* Cs4PbU3S12 (Im-3m): DFT-HSE06 computed band-gap energy (incl. SOC) 0.82 eV
* 1L-bismuth tellurobromide/1L-SiH: r2SCAN+rVV10 interlayer binding energy 6.93 meV/Å², interlayer distance d 2.74 Å, interlayer dipole step -0.00469 eV
* monoclinic CsAc₂IO₈ (P2/m): r2SCAN shifted to the HSE06 gap static refractive index n(0) 1.86, electronic dielectric constant 3.46, index of refraction n for 589 nm light 1.89, optical birefringence (λ → ∞) 0.025, birefringence (λ = 589 nm) 0.028, ν_d 46
* Co3Ge2S2 (R-3m): DFT-PBEsol crystal density 6.923 g cm⁻³, mean nearest-neighbour distance 2.244 Å, a-axis length 5.107 Å, lattice parameter c 12.30 Å, Ge-site bond distance averaged over the first neighbor shell 2.544 Å
* trigonal As₃AlN₃P (P3m1): DFT-r2SCAN N(E) within ~0.2 eV of E_F 0.240 states/eV per atom
* LiSbS2 (C2/c), holes: r2SCAN + spin-orbit coupling (remark: The undoped crystal's own electrons and holes change the coefficient by 10 μV/K or more up to 10¹⁸ per cm³ at 600 K and up to 10¹⁹ at 900 K, and the second set's often at heavier doping and lower temperature too. Those values hang on the gap, and on giving electrons and holes the same relaxation time. r2SCAN usually makes a gap too narrow. HSE06 gives these bands a gap of 0.92 eV) thermopower at 900 K for a doping level of 1e+18 cm⁻³ 42 μV/K, thermopower at 900 K for a doping level of 1e+19 cm⁻³ 276 μV/K, thermopower at 900 K for a doping level of 1e+20 cm⁻³ 140 μV/K
* aluminium (Al), (0001)-oriented slab, about 14 Å thick, with Ti for the outermost Al: DFT (LDA) electron work function 4.7 eV
* RbKZn2P2 (P-3m1): DFT-PBEsol mean atomic volume 25 Å3/atom
* monoclinic Ag₂CsBrCl₂ (P2₁/m): r2SCAN+rVV10 V_zz at the Br nucleus 14.3 ×10²¹ V/m², EFG asymmetry parameter η at the Br site 0.51, magnitude of e²qQ/h at the Br site 106 MHz, highest NQR transition frequency for Br 55.5 MHz
* orthorhombic InCu₃Ca₂ (Fmmm): DFT-r2SCAN average volume of calcium atoms by Bader partitioning 14.6 Å³, average volume of copper atoms by Bader partitioning 23.2 Å³, average volume of indium atoms by Bader partitioning 30.8 Å³
* tetragonal ScEuAs (I4/mmm): DFT-r2SCAN Eu-5d N(E_F) per eV per Eu atom 0.48, Eu-4f N(E_F) per eV per Eu atom 0.39, Sc-3d N(E_F) per eV per Sc atom 0.59, As-4s N(E_F) per eV per As atom 0.004, As-4p N(E_F) per eV per As atom 0.054
* rhombohedral PuGaIn₂Br₆ (R3): r2SCAN+rVV10 computed band-gap energy 1.1 eV
* tetragonal IrRu₂Ti₃ (I4/mmm), I4/mmm order with 56% unlike pairs: rSCAN (remark: doubtful: it includes the strain energy of another functional's geometry) E_form -0.9 eV/atom
* triclinic GaRbSi₃O₈ (P-1): DFT-r2SCAN E_above_hull 0.0 meV atom⁻¹, cohesion energy 5.90 eV/atom, crystal density 3.19 g cm⁻³
* cubic Al₂₀V₂Ce (Fd-3m): DFT-r2SCAN color coordinate L* 83, a* value 3, CIELAB b* 1, chroma C* 3
* amorphous Sb47Se53: r2SCAN+rVV10 (remark: a learned potential made the glass; this method failed its lab check; its conductivities tend to be low) Allen-Feldman thermal conductivity at 300 K 0.176 W/m-K, α(300 K) 0.135 mm²/s
* Na3Bi3US8 (R-3m): r2SCAN+rVV10 V_zz at the Na nucleus 0.116 ×10²¹ V/m², EFG asymmetry parameter η at the Na site 0.60, magnitude of e²qQ/h at the Na site 0.291 MHz, highest NQR transition frequency for Na 0.154 MHz, V_zz at the Bi nucleus -5.96 ×10²¹ V/m², EFG asymmetry parameter η at the Bi site 0.62
* orthorhombic AgO₂F (Cmcm): r2SCAN+rVV10 effective electron mass in the a direction 3.9 m_e, electron effective mass along c 5.0 m_e, conduction-band effective mass along b 24 m_e
* tetragonal SnCd₂SiP₄ (I-4), conduction electrons: r2SCAN + spin-orbit coupling thermopower at 300 K for a doping level of 1e+18 cm⁻³ -277 μV/K, thermopower at 300 K for a doping level of 1e+19 cm⁻³ -144 μV/K, thermopower at 300 K for a doping level of 1e+20 cm⁻³ -79 μV/K, thermopower at 300 K for a doping level of 1e+21 cm⁻³ -41 μV/K
* hexagonal InTm₂ (P6₃/mmc): DFT-r2SCAN In local moment (4f moments not included) -0.03 μ_B
* Zr3PtS (Cmcm): DFT-r2SCAN elastic constant C44 56.5 GPa, elastic constant C55 61.4 GPa, elastic constant C66 68.6 GPa
* orthorhombic CaSr₂S₃ (Immm): r2SCAN and r2SCAN+rVV10 static dielectric constant ε_0 11
* triclinic C₁₀H₁₀ClNO₃ (P-1): r2SCAN+rVV10 E_above_hull 187 meV atom⁻¹, cohesion energy 4.97 eV/atom, crystal density 1.58 g cm⁻³
* monoclinic MnZr₁₀Sb₅ (C2), neutral point defect v_{Zr} (15-fold site), 32-atom cell: DFT-r2SCAN mean outward NN displacement Δr around the defect 0.002 Å, largest displacement of a host atom 0.108 Å
* rutile germanium(IV) oxide (P4₂/mnm), +2% uniaxial strain along [110], other dimensions held: DFT-r2SCAN computed band-gap energy 2.3 eV; vs experiment: unstrained GeO2 (rutile, P42/mnm): band gap 4.68 eV (10 K, optical absorption)
* monoclinic Ba₂NbO₉P₂F (P2₁): DFT-r2SCAN elastic constant C46 -1.0 GPa
* rhombohedral MgNa₃K₃Cl₈ (R-3m): r2SCAN+rVV10 electron effective mass 0.46 m_e
* La4RuPt (C2/c): DFT-r2SCAN mean atomic volume 32 Å3/atom
* orthorhombic potassium sulfocyanide: DFT-r2SCAN E_form -0.5 eV/atom; vs experiment: formation enthalpy -200.16 kJ/mol, or -0.51863 eV/atom (298 K)
* orthorhombic LiCs₂GeCl₅ (Cmc2₁): r2SCAN+rVV10 magnitude of e²qQ/h at the Ge site 36.0 MHz, highest NQR transition frequency for Ge 5.96 MHz
* cubic InCuNiZr (F-43m): DFT-r2SCAN spectral reflectance R(λ) at 450 nm 44 %, spectral reflectance R(λ) at 550 nm 40 %, spectral reflectance R(λ) at 633 nm 44 %, spectral reflectance R(λ) at 650 nm 46 %
* orthorhombic VNa₃OS₃ (Cmc2₁): DFT-r2SCAN computed electronic band gap E_g in the nonpolar reference state 0.89 eV